Calculated properties

Crystal & Symmetry & System & Functional & Remark & Result & expt. \\
\hline
Ba$_{14}$SrPd & Amm2, #38 & - & r²SCAN & - & electrons outside the atoms per formula unit 0.02 & - \\
Al$_3$Ti$_8$N$_7$ & R$\bar{3}$m, #166 & - & r²SCAN & - & net moment 0.00 μB per atom & - \\
Ba$_2$Sr$_2$P$_2$O & I4/mmm, #139 & - & r2SCAN+rVV10 & - & energy of formation -1.83 eV per atom & - \\
Ta$_3$V$_2$Cr$_4$ & Imma, #74 & - & GGA-PBEsol & - & energy of formation -0.17 eV per atom & - \\
GdIrGe & Pnma, #62 & - & r²SCAN & - & mean energy of a set of vacancies 1.75 eV & - \\
Ag2GaAl & C2/c & - & r²SCAN & - & unscreened plasma energy of free electrons 6.92 eV; least unscreened plasma energy over polarisations 6.65 eV; lowest plasmon 11.34 eV; plasmonic quality −ε1/ε2 at 633 nm 0.72; sunlight absorbed by an opaque piece 25 %; daylight through a 10 nm film 15 % & - \\
Na3(H2SO4)(HSO4)3 & P1 & - & r²SCAN & - & electron mass (at 28° from [111]) 0.53 m_e; electron mass (at 19° from [1−1−1]) 0.56 m_e; electron mass (at 12° from [11−1]) 0.59 m_e & - \\
tetragonal SnTiO$_3$ & - & - & AM05 & without LO-TO splitting & top optical phonon 768 cm⁻¹ & SnTiO3 (R-3): highest zone-centre phonon 706 cm⁻¹ (powder, 300 K, Raman) \\
Mg$_8$In & I4/mmm, #139 & - & r²SCAN & - & energy of formation -0.04 eV per atom & - \\
Ba$_3$Sr$_3$Sb$_2$N$_2$ & P6$_3$/mmc, #194 & Sb-on-N antisite defect & r2SCAN+rVV10 with HSE06 band edges & further charges may be stable & zero phonon line (electron capture at charge +2) 0.97 eV; classical barrier to nonradiative capture (electron capture at charge +2) 0.00 eV & - \\
BaZnSnS4 & Fdd2 & Sb on Sn's site, site 16b at 0.11 0.38 0.75 & HSE & - & transition level above valence band (+1/0) 2.02 eV; transition level below conduction band (+1/0) 1.39 eV; transition level above valence band (0/-1) 2.20 eV; transition level below conduction band (0/-1) 1.22 eV & - \\
RbLiSnCl4 & P21/m & - & r2SCAN+rVV10 & - & electron density of states mass 3.6 m_e; effective density of conduction states at 300 K 1.7e+20 per cm³; distance to the next conduction band 0.10 eV; hole mass 2.9 m_e; hole density of states mass 5.2 m_e; effective density of valence states at 300 K 3e+20 per cm³ & - \\
Y$_3$MnGaS$_7$ & P6$_3$, #173 & (11$\bar{2}$0) surface, Y termination above YS$_2$, from the bulk band edges & r²SCAN & - & surface electron affinity 2.32 eV & - \\
LaCuO3 & R-3c & - & DFT-LDA & - & density of states within about 0.2 eV of the Fermi level 0.280 states/eV per atom & - \\
Sc$_6$RuGa$_2$ & P$\bar{6}$2m, #189 & - & r²SCAN & - & net moment 0.05 μB per atom & - \\
AlSb$_{1-x}$N$_x$ (x = 0.073) & F$\bar{4}$3m, #216 & random alloy & HSE & - & calculated band gap 0.81 eV & - \\
chalcopyrite AgGaSe$_2$ & I$\bar{4}$2d, #122 & - & RPBE & - & isotropic shear modulus 17.2 GPa; isotropic Young's modulus 45.6 GPa; isotropic Poisson's ratio 0.322; elastic constant C11 59.6 GPa; elastic constant C12 34.8 GPa; elastic constant C13 35.4 GPa & C11 80.1 GPa (inelastic neutron scattering), C12 51.6 GPa (inelastic neutron scattering), C13 52.6 GPa (inelastic neutron scattering) \\
Ca$_2$Ni & Pnma, #62 & (010) surface, 9.9-Å-thick slab & OFR2 & - & work function 2.95 eV & - \\
Ce2SnAt2 & R-3m & - & r2SCAN+rVV10 shifted to the HSE06 gap & - & onset of direct absorption at 10 per μm 0.68 eV; direct absorption at 589 nm 21 per μm & - \\
BaMg$_5$ & P6/mmm, #191 & - & r²SCAN & - & energy of formation -0.07 eV per atom & - \\
Ga$_2$Sb$_2$Te$_5$ & P$\bar{3}$m1, #164 & (0001) surface & rev-vdW-DF2 & - & work function 4.54 eV & - \\
LiCdAlF$_6$ & P$\bar{6}$c2, #188 & - & r2SCAN+U, scaled to measurement & - & energy of Mn²⁺'s emission from r2SCAN+U 2.40 eV & - \\
Ca$_3$B$_2$S$_6$ & C2/c, #15 & - & r²SCAN & - & nearest neighbours (B–S) 1.81 Å; nearest neighbours (Ca–S) 2.86 Å & - \\
CaSnO3 & R-3 & Re substituting for Sn, 1 in 8 & r²SCAN & - & net spin moment of the cell 3 μB & - \\
PrPd2As2 & I4/mmm & - & r²SCAN & - & bulk modulus 114 GPa & - \\
Sr$_2$PtAmO$_6$ & P2$_1$/c, #14 & - & HSE & - & calculated band gap 2.00 eV & - \\
Ca4YSe5 & I4/mmm & - & r2SCAN+rVV10 & - & daylight through a 10 nm film 93 %; width of hyperbolic range 0.43 eV; mean interband ε2 from 800 to 2500 nm 4.1 & - \\
AuBr(001) on a Ge(100) substrate & - & - & r2SCAN+rVV10 with HSE06 band edges & - & valence offset (film less substrate) -1.67 eV; conduction offset (film less substrate) 0.16 eV & - \\
P4/mmm PdHg(101) on Pbca HfO2(010) & - & - & r2SCAN+rVV10 & - & shortest distance across 2.20 Å; interface dipole 0.0985 eV & - \\
Sc$_3$Fe$_2$Si$_3$ & Cmcm, #63 & - & r²SCAN & - & plasma frequency 1.92 eV; rms Fermi velocity 2.55 ×10⁵ m/s; resistivity times mean free path 34.7 ×10⁻¹⁶ Ω m²; lowest plasma frequency 0.82 eV; highest plasma frequency 2.74 eV; resistivity times mean free path along best axis 17.8 ×10⁻¹⁶ Ω m² & - \\
FePt$_4$ & C2, #5 & - & r²SCAN & - & states at Fermi level with spin-orbit coupling 0.66 per eV per atom; cohesive energy with spin-orbit coupling 5.19 eV/atom & - \\
Y$_2$RhAu & Amm2, #38 & - & r²SCAN & - & elastic constant (C44) 26.6 GPa; elastic constant (C55) 42.5 GPa; elastic constant (C66) 41.7 GPa & - \\